Simulation summary

Crystal  Space group  Theory  Remark  Result  measured
Au2MgPd6  P4_2/mnm  r²SCAN  -  energy above hull (E_hull) 0.0 meV per atom; atomisation energy per atom 3.97 eV atom⁻¹; density of states at the Fermi level 0.74 per eV per atom; unenhanced Sommerfeld coefficient γ 15.75 mJ/(mol K²); mass density 12.53 g/cm3; formation energy with SOC -0.292 eV atom⁻¹  -
Ce2S3Se3U  P-62m  r²SCAN  -  energy above hull (E_hull) 43 meV per atom; atomisation energy per atom 5.21 eV atom⁻¹; density of states at the Fermi level 1.07 per eV per atom; unenhanced Sommerfeld coefficient γ 22.77 mJ/(mol K²); mass density 7.02 g/cm3; formation energy with SOC -1.907 eV atom⁻¹  -
CrRu3  Pmm2  r²SCAN  -  energy above hull (E_hull) 47 meV per atom; atomisation energy per atom 5.55 eV atom⁻¹; density of states at the Fermi level 0.89 per eV per atom; unenhanced Sommerfeld coefficient γ 8.40 mJ/(mol K²); mass density 11.05 g/cm3  -
MgPt4Sr  F-43m  r²SCAN  -  energy above hull (E_hull) 86 meV per atom; atomisation energy per atom 5.12 eV atom⁻¹; density of states at the Fermi level 1.11 per eV per atom; unenhanced Sommerfeld coefficient γ 15.66 mJ/(mol K²); mass density 13.29 g/cm3; formation energy with SOC -0.728 eV atom⁻¹  -
Ge7Mn4  P-4c2  r²SCAN  -  energy above hull (E_hull) 163 meV per atom; atomisation energy per atom 3.59 eV atom⁻¹; density of states at the Fermi level 0.13 per eV per atom; unenhanced Sommerfeld coefficient γ 3.3 mJ/(mol K²); mass density 7.40 g/cm3  -
AlGePd5  P4/mmm  r²SCAN  -  energy above hull (E_hull) 17 meV per atom; atomisation energy per atom 4.59 eV atom⁻¹; density of states at the Fermi level 0.26 per eV per atom; unenhanced Sommerfeld coefficient γ 4.27 mJ/(mol K²); mass density 9.81 g/cm3  -
Ni2SnTi  Cmcm  r²SCAN  -  energy above hull (E_hull) 114 meV per atom; atomisation energy per atom 4.68 eV atom⁻¹; density of states at the Fermi level 0.52 per eV per atom; unenhanced Sommerfeld coefficient γ 4.92 mJ/(mol K²); mass density 8.24 g/cm3; formation energy with SOC -0.369 eV atom⁻¹  Ni2SnTi (Fm-3m): formation enthalpy = -187 kJ/mol (298 K, direct reaction calorimetry); Ni2SnTi (AlCu2Mn type, Fm-3m): density = 8.35 g/cm³ (powder, X-ray density); Ni2SnTi (Heusler, Fm-3m): Sommerfeld coefficient = 6.88 mJ/(mol K²)
BGe2Hf6  P-62m  r²SCAN  -  energy above hull (E_hull) 24 meV per atom; atomisation energy per atom 6.42 eV atom⁻¹; density of states at the Fermi level 0.41 per eV per atom; unenhanced Sommerfeld coefficient γ 8.64 mJ/(mol K²); mass density 12.44 g/cm3; formation energy with SOC -0.635 eV atom⁻¹  -
Ag2Zn3Zr  P4/mmm  r²SCAN  -  energy above hull (E_hull) 79 meV per atom; atomisation energy per atom 2.78 eV atom⁻¹; density of states at the Fermi level 0.39 per eV per atom; unenhanced Sommerfeld coefficient γ 5.52 mJ/(mol K²); mass density 8.47 g/cm3  -
Ga2La5Sb  I4/mcm  r²SCAN  -  energy above hull (E_hull) 9 meV per atom; atomisation energy per atom 4.25 eV atom⁻¹; density of states at the Fermi level 0.77 per eV per atom; unenhanced Sommerfeld coefficient γ 14.48 mJ/(mol K²); mass density 6.41 g/cm3; formation energy with SOC -0.763 eV atom⁻¹  -
AlCrW  P3m1  r²SCAN  -  energy above hull (E_hull) 136 meV per atom; atomisation energy per atom 5.03 eV atom⁻¹; density of states at the Fermi level 0.09 per eV per atom; unenhanced Sommerfeld coefficient γ 0.63 mJ/(mol K²); mass density 10.16 g/cm3; formation energy with SOC -0.005 eV atom⁻¹  -
Co3CrGa2V2  Pn-3m  r²SCAN  -  energy above hull (E_hull) 25 meV per atom; atomisation energy per atom 4.34 eV atom⁻¹; density of states at the Fermi level 0.31 per eV per atom; unenhanced Sommerfeld coefficient γ 5.84 mJ/(mol K²); mass density 8.19 g/cm3  -
orthorhombic Cu6La  -  r²SCAN  -  energy above hull (E_hull) 12 meV per atom; atomisation energy per atom 4.01 eV atom⁻¹; density of states at the Fermi level 0.43 per eV per atom; unenhanced Sommerfeld coefficient γ 7.07 mJ/(mol K²); mass density 8.29 g/cm3  Cu6La (phase not stated): Sommerfeld coefficient = 7.7 mJ/(mol K²)
CuDyPb  P6_3/mmc  r²SCAN  4f levels left out  energy above hull (E_hull) 94 meV per atom; density of states at the Fermi level 0.29 per eV per atom; unenhanced Sommerfeld coefficient γ 2.07 mJ/(mol K²); mass density 10.73 g/cm3; formation energy with SOC -0.455 eV atom⁻¹  -
ClLa2Tc2  P6_3/mmc  r2SCAN+rVV10  -  energy above hull (E_hull) 0.0 meV per atom; atomisation energy per atom 5.47 eV atom⁻¹; density of states at the Fermi level 0.43 per eV per atom; unenhanced Sommerfeld coefficient γ 5.05 mJ/(mol K²); mass density 6.70 g/cm3  -
Cs2F6Rb3  C2/m  r²SCAN  -  energy above hull (E_hull) 79 meV per atom; atomisation energy per atom 3.37 eV atom⁻¹; density of states at the Fermi level 1.00 per eV per atom; unenhanced Sommerfeld coefficient γ 26.0 mJ/(mol K²); mass density 3.63 g/cm3  -